DFT results

NiMoO4 (space group Cmcm); r²SCAN+U; highest vibration at Γ, without the longitudinal shift 953 cm⁻¹; share of the strongest infrared line in the strength of all 35 %; strength of the strongest infrared line 1400 km/mol per formula unit; strength per volume of all the infrared lines 52.47 km/mol per Å³; frequency of the strongest infrared line 737 cm⁻¹ [lab value: NiMoO4 (C2/m): highest zone-centre phonon 961.7 cm⁻¹ (single crystal, 295 K, Raman spectroscopy)]
SnCuZr4C2 (space group P-6m2); DFT (r2SCAN); states at Fermi level with spin-orbit coupling 0.77 per eV per atom
Au3Tb3Sb4 (space group I-43d); DFT (r2SCAN); largest shear thickness coupling k2 5.9 %; largest clamped film e31f 0.98 C/m²; largest harvesting figure 3.4 GPa
ZnMg2AsClI2 (space group Pm); DFT (PBEsol) (remark: doubtful); hole mass (harmonic mean over directions) 0.375 m_e
Sn4Si3C (space group P3m1); DFT (r2SCAN); lowest optical phonon at the zone centre (negative if imaginary) 47.01 cm⁻¹
Ag3ScCl6 (space group R-3); r²SCAN+rVV10; density 4.19 g/cm³; energy above competing phases 19 meV/atom; cohesive energy 3.55 eV/atom
C18H16N2S4 (space group P21/c); hybrid DFT (HSE06); theoretical least direct gap 4.16 eV; theoretical band gap with spin-orbit coupling 4.11 eV
Al3Ga2As3Sb2 (space group Imm2), (100) facet, 6.2 Å thick layer; DFT (PBEsol); surface energy 0.71 J/m²
InCoTeO6 (space group P312), electrons; HSE06 + SOC; Seebeck coefficient at 900 K (doping 1e+18 per cm³) -498 μV/K; Seebeck coefficient at 900 K (doping 1e+19 per cm³) -302 μV/K; Seebeck coefficient at 900 K (doping 1e+20 per cm³) -132 μV/K
Zn3P2O8 (space group Cmce); hybrid DFT (HSE06); theoretical band gap 5.23 eV
Sn3Pd4Sr2As (space group P-4m2); DFT (r2SCAN); interband ε2 (0.5 eV) 62; interband ε2 (0.75 eV) 57; interband ε2 (1 eV) 37; interband ε2 (1.25 eV) 28; interband ε2 (1.5 eV) 16; interband ε2 (2 eV) 8.5
NaCrF6 (space group P-1); r²SCAN+U; hole mass (at 7° from a) 8.3 m_e; hole mass (at 20° from the normal to the ac plane) 14 m_e
PuLaLi2Se4 (space group P2/m); r²SCAN+rVV10; energy of formation -1.84 eV per atom
Mo6TaTi2 (space group C2/m), (001) facet, 8.2 Å thick layer; EAM (force field); surface energy 2.46 J/m²
ZnCuRu (space group P4/nmm); DFT (r2SCAN); colour CIELAB (L*) 84; colour CIELAB (a*) 0.00; colour CIELAB (b*) 3; colour CIELAB (C*) 3
CuAg2PO4 (space group P1), holes; HSE06 + SOC; Seebeck coefficient at 900 K (doping 1e+18 per cm³) 792 μV/K; Seebeck coefficient at 900 K (doping 1e+19 per cm³) 595 μV/K; Seebeck coefficient at 900 K (doping 1e+20 per cm³) 397 μV/K; Seebeck coefficient at 900 K (doping 1e+21 per cm³) 202 μV/K
Sc4PTeSeS (space group P2/m); PET-OMAD-S (machine-learned potential); volume 19.7 Å³ per atom
LaTlP2Se6 (space group P21/c); r²SCAN+rVV10; mean Bader charge (Tl) 0.61 e; mean Bader charge (La) 1.87 e; mean Bader charge (P) 0.41 e; mean Bader charge (Se) -0.55 e
Ag5In (space group C2/m); DFT (r2SCAN); mean interband ε2 from 800 to 2500 nm 26
ZnGaInO4 (space group P2/m), Va_O-Va_In pair, ordered alloy; hybrid DFT (HSE06) (remark: the host may rearrange around v_In(0)); binding energy (positive if they attract) (between neutral defects) 4.54 eV
In2Ag2Te3S (space group C2), Sn_In defect, at the chemical potential limit most favorable to the defect; r²SCAN+rVV10 with HSE06 band edges; formation energy with Fermi level at valence band top (charge +1) -0.07 eV; formation energy with Fermi level at valence band top (charge 0) 0.82 eV; formation energy with Fermi level at valence band top (charge -1) 1.85 eV
AlGa3NAs3 (space group Pm), +0.5% biaxial strain parallel to (001); DFT (PBEsol) (remark: without LO-TO splitting); top optical phonon 505 cm⁻¹
Ir3Y2LaMg3 (space group Amm2); hybrid DFT (HSE06); theoretical band gap 0.00 eV
Pt6PdMg (space group P4/mmm); DFT (r2SCAN); volume 15.2 Å³ per atom